KMgIrH6 [P3m1] | DFT-r2SCAN | formation energy from the elements: -0.39 eV per atom
LiBeZrAu [F-43m] | DFT-r2SCAN | formation energy from the elements: -0.31 eV per atom
TaV3Mo6 [P-1] | DFT-r2SCAN | formation energy from the elements: -0.10 eV per atom
Pd5Si [R32] | DFT-PBEsol | formation energy from the elements: -0.30 eV per atom
KLa3B24 [Im-3m] | DFT-r2SCAN | formation energy from the elements: -0.54 eV per atom
Co4Cu5 [I4/mmm] | DFT-r2SCAN (remark: doubtful: the cell isn't fully relaxed) | formation energy from the elements: 0.13 eV per atom
MnAlSn [Cmcm] | DFT-r2SCAN | formation energy from the elements: -0.03 eV per atom
Y2Pt4Ga3 [Cmce] | DFT-r2SCAN | formation energy from the elements: -1.10 eV per atom
SrAl2As2 [R-3m] | DFT-HSE06 (remark: doubtful: it includes the strain energy of another functional's geometry) | formation energy from the elements: -0.80 eV per atom
Y2CoTi2N5 [Immm] | DFT-r2SCAN | formation energy from the elements: -1.50 eV per atom
La6MnZnN2 [I4/mmm] | DFT-HSE06 (remark: doubtful) | formation energy from the elements: -0.60 eV per atom
Ca2DyTaO6 [P21/c] | r2SCANh | formation energy from the elements: -3.49 eV per atom
Nb2Ni9Au [P4/mmm] | DFT-r2SCAN | formation energy from the elements: -0.15 eV per atom
LiRhO2 [Fd-3m] | DFT-HSE06 | formation energy from the elements: -1.40 eV per atom
AgCu3Cr4O12 [Im-3] | r2SCAN+U | formation energy from the elements: -1.45 eV per atom
ZnLaLuSiO6 [R3] | SevenNet-0 (machine-learned potential) | formation energy from the elements: -2.86 eV per atom
W2GePt3 [Cm] | DFT-r2SCAN | formation energy from the elements: -0.06 eV per atom
ZnCd2S3 [Cmc21] | DFT-PBEsol | formation energy from the elements: -0.70 eV per atom
Hf3Mo [R-3m] | DFT-r2SCAN | formation energy from the elements: 0.19 eV per atom
Ca2Ag3Ga [Cm] | PET-OMat-S (machine-learned potential) | formation energy from the elements: -0.36 eV per atom
ZnCd3SeTe3 [R3m] | SCAN+rVV10 (remark: doubtful: it includes the strain energy of another functional's geometry) | formation energy from the elements: -0.45 eV per atom
Y2ZrO5 [C2/c] | r2SCAN+rVV10 | formation energy from the elements: -3.82 eV per atom
Ba2TiGe2O8 [Cmm2] | r2SCAN0 | formation energy from the elements: -2.74 eV per atom
ErCo2B2 [I4/mmm] | DFT-r2SCAN | formation energy from the elements: -0.55 eV per atom
Pd7Sn [Fm-3m] | DFT-r2SCAN | formation energy from the elements: -0.26 eV per atom
Ca3Cd2Ge4 [C2/m] | MS-B86bl (remark: doubtful: it includes the strain energy of another functional's geometry) | formation energy from the elements: -0.44 eV per atom
PtSSe [R-3m] | DFT (LDA) (remark: doubtful: it includes the strain energy of another functional's geometry) | formation energy from the elements: -0.44 eV per atom
MnFe3B4 [Pm] | DFT-r2SCAN | formation energy from the elements: -0.30 eV per atom
Ru3Ir7 [C2/m] | DFT-r2SCAN | formation energy from the elements: -0.04 eV per atom
PdIn [Pm-3m] | BEEF-vdW | formation energy from the elements: -0.48 eV per atom; vs experimental value: formation enthalpy -122.8 kJ/mol (powder, 320 K, liquid-tin solution calorimetry)
Ce2PoO2 [I4/mmm] | DFT-r2SCAN | formation energy from the elements: -3.11 eV per atom
Ti2TaSi5Ge [P1] | PET-OMAD-S (machine-learned potential) | formation energy from the elements: -0.60 eV per atom